When Li₄(O₂)F₃ (R3̄m, no. 166) is calculated with PBEsol, harmonic, at constant volume, the harmonic heat capacity at 298 K by PBEsol is 180.0 J/(mol K).
When ScInN2 (P3m1) is calculated with PBEsol, the lowest optical phonon at the zone centre (negative if imaginary) is 121.5 cm⁻¹, the mean electronic relative permittivity is 6.943, the mean linear thermal expansion coefficient at 300 K is 3.118 10⁻⁶/K, the mean Grüneisen parameter at 300 K is 0.589, the heat capacity at constant pressure at 300 K is 76.84 J/(mol K) and the entropy at 298.15 K is 80.68 J/(mol K).
When MnMo₂O₇ (R3̄, no. 148) is calculated with PET-OMat, harmonic (on a structure that the potential relaxed and DFT didn't), the ratio of the lowest phonon gap's upper edge to its lower (1 if there is no gap) by a learned potential is 1.04, the zero-point energy by a learned potential is 64.4 meV per atom, the vibrational entropy at 298 K by a learned potential is 254 J/(mol K) and the harmonic heat capacity at 298 K by a learned potential is 192 J/(mol K).
When NaLiSO₄ (sodium lithium sulfate) (I4̄, no. 82) is calculated with PBEsol, harmonic, the ratio of the lowest phonon gap's upper edge to its lower (1 if there is no gap) by PBEsol is 1.5, the zero-point energy by PBEsol is 84.8 meV per atom and the vibrational entropy at 298 K by PBEsol is 141.4 J/(mol K).
We ran PBEsol on L10 AuCu (P4/mmm, no. 123) (pressurized to 9 GPa) and found that its lowest optical phonon at the zone centre (negative if imaginary) is 171.9 cm⁻¹, its mean linear thermal expansion coefficient at 300 K is 10.51 10⁻⁶/K, its mean Grüneisen parameter at 300 K is 2.325, its heat capacity at constant pressure at 300 K is 49.22 J/(mol K) and its entropy at 298.15 K is 75.10 J/(mol K). Experimentally, AuCu (phase not stated) at ambient pressure has a heat capacity of 11.9 cal/(mol K) (298.15 K) and a standard entropy of 19.1 cal/(mol K) (298.15 K). Experimentally, AuCu (ordered, face-centred tetragonal, P4/mmm) at ambient pressure has a linear thermal expansion coefficient of 13.3 10⁻⁶/K (293 K).
We ran PBEsol, quasi-harmonic to first order, at constant pressure, with the electrons' part, if any on Mg5Rh6As6 (Im-3m) and found that its heat capacity at constant pressure at 300 K by PBEsol is 406 J/(mol K).
We ran PBEsol, quasi-harmonic to first order, at constant pressure, with the electrons' part, if any on NaAgTe (P4/nmm, no. 129) and found that its heat capacity at constant pressure at 300 K by PBEsol is 78.0 J/(mol K).
When ThB₂C₂ (P4/mbm, no. 127) is calculated with r²SCAN, harmonic, the ratio of the lowest phonon gap's upper edge to its lower (1 if there is no gap) by r2SCAN is 1.1, the zero-point energy by r2SCAN is 102.5 meV per atom and the vibrational entropy at 298 K by r2SCAN is 73.0 J/(mol K).
We ran PBEsol with the coupling to phonons on LaRu₂Si₂ (I4/mmm, no. 139) and found that its Sommerfeld coefficient γ is 5.79 mJ/(mol K²). Experimentally, it has a Sommerfeld coefficient of 6.5 mJ/(mol K²) (ThCr2Si2 type).
We ran PBEsol, harmonic on SrCaPd2H4 (P4/mmm) and found that its ratio of the lowest phonon gap's upper edge to its lower (1 if there is no gap) by PBEsol is 3, its zero-point energy by PBEsol is 88.8 meV per atom, its vibrational entropy at 298 K by PBEsol is 171.2 J/(mol K) and its harmonic heat capacity at 298 K by PBEsol is 128.0 J/(mol K).
When Al₃Ag (Pm3̄m, no. 221) is calculated with PBEsol, the mean linear thermal expansion coefficient at 300 K is 22.33 10⁻⁶/K, the mean Grüneisen parameter at 300 K is 2.566, the heat capacity at constant pressure at 300 K is 99.28 J/(mol K) and the entropy at 298.15 K is 139.32 J/(mol K).
We ran a learned potential, quasi-harmonic to first order, at constant pressure, on a structure that the potential relaxed and DFT didn't on YPd₂Ga (Pnma, no. 62) and found that its heat capacity at constant pressure at 300 K by a learned potential is 98.0 J/(mol K).
We ran PBEsol, harmonic on Cs₂TlIrBr₆ (Fm3̄m, no. 225) (element: Cs) and found that its ratio of the lowest phonon gap's upper edge to its lower (1 if there is no gap) by PBEsol is 1.11, its zero-point energy by PBEsol is 15.8 meV per atom, its vibrational entropy at 298 K by PBEsol is 555 J/(mol K), its mean frequency of Cs's vibrations by PBEsol is 36 cm⁻¹, its mean force constant of Cs by PBEsol is 11 N/m and its root-mean-square displacement of Cs along one axis at 0 K by PBEsol is 0.0618 Å.
We ran PBEsol on BaGaSnH (P3m1, no. 156) and found that its entropy at 298.15 K is 131.56 J/(mol K).
When ThRhP (I4₁md, no. 109) is calculated with PBEsol, harmonic, the ratio of the lowest phonon gap's upper edge to its lower (1 if there is no gap) by PBEsol is 1.66, the zero-point energy by PBEsol is 30.4 meV per atom and the vibrational entropy at 298 K by PBEsol is 110.4 J/(mol K).
When SmRuGe (Pnma, no. 62) is calculated with PBEsol, harmonic, at constant volume, the harmonic heat capacity at 298 K by PBEsol is 71.4 J/(mol K).
We ran r²SCAN, harmonic on rock-salt silver monoiodide (AgI) (element: Ag) and found that its ratio of the lowest phonon gap's upper edge to its lower (1 if there is no gap) by r2SCAN is 1, its zero-point energy by r2SCAN is 11.3 meV per atom, its vibrational entropy at 298 K by r2SCAN is 115.6 J/(mol K), its harmonic heat capacity at 298 K by r2SCAN is 49.4 J/(mol K), its mean frequency of Ag's vibrations by r2SCAN is 54 cm⁻¹ and its root-mean-square displacement of Ag along one axis at 298 K by r2SCAN is 0.186 Å. In experiments on AgI (hexagonal, P63mc), the standard entropy is 115 J/(mol K) (298 K). In experiments on AgI (β, P63mc), the heat capacity is 56.8 J/(mol K) (single crystal).
When NaNbS2 (P63/mmc) is calculated with PET-OMAD-S (machine-learned potential), the entropy at 298.15 K is 100.12 J/(mol K).
We ran PBEsol on TiNbC₂ (P4/mmm, no. 123) and found that its entropy at 298.15 K is 58.44 J/(mol K).
When β′-MgAg is calculated with PBEsol, the mean linear thermal expansion coefficient at 300 K is 20.39 10⁻⁶/K, the mean Grüneisen parameter at 300 K is 2.001, the heat capacity at constant pressure at 300 K is 49.38 J/(mol K) and the entropy at 298.15 K is 75.60 J/(mol K). When MgAg (Pm-3m) is measured, the linear thermal expansion coefficient is 21 10⁻⁶/K (293 K) and the heat capacity is 48.8 J/(mol K) (290 to 373 K).
We ran PET-OMat, quasi-harmonic to first order, at constant pressure (on a structure that the potential relaxed and DFT didn't) on PrOsC2 (Amm2) and found that its heat capacity at constant pressure at 300 K by a learned potential is 78.0 J/(mol K).
We ran PBEsol with the coupling to phonons, with spin-orbit coupling on full-Heusler LiIrGa₂ and found that its Sommerfeld coefficient γ, with spin-orbit coupling is 6.57 mJ/(mol K²). In experiments on LiIrGa2 (Fm-3m), the Sommerfeld coefficient is 5.52 mJ/(mol K²) (by heat capacity, on a polycrystal).
When Al₂S₃ (dialuminum trisulfide) (Cc, no. 9) is calculated with PBEsol, the lowest optical phonon at the zone centre (negative if imaginary) is 72.10 cm⁻¹, the mean linear thermal expansion coefficient at 300 K is 8.253 10⁻⁶/K, the mean Grüneisen parameter at 300 K is 0.488, the heat capacity at constant pressure at 300 K is 105.45 J/(mol K) and the entropy at 298.15 K is 120.80 J/(mol K). In experiments on Al2S3 (P61), the heat capacity is 105.1 J/(mol K) (298.15 K, evaluated compilation) and the standard entropy is 116.9 J/(mol K) (298.15 K, evaluated compilation).
When YPtSb (yttrium platinum antimonide) (F4̄3m, no. 216) is calculated with PET-OMAD-S (machine-learned potential), the lowest optical phonon at the zone centre (negative if imaginary) is 131.1 cm⁻¹, the mean linear thermal expansion coefficient at 300 K is 9.216 10⁻⁶/K, the mean Grüneisen parameter at 300 K is 1.703, the heat capacity at constant pressure at 300 K is 73.17 J/(mol K) and the entropy at 298.15 K is 116.52 J/(mol K).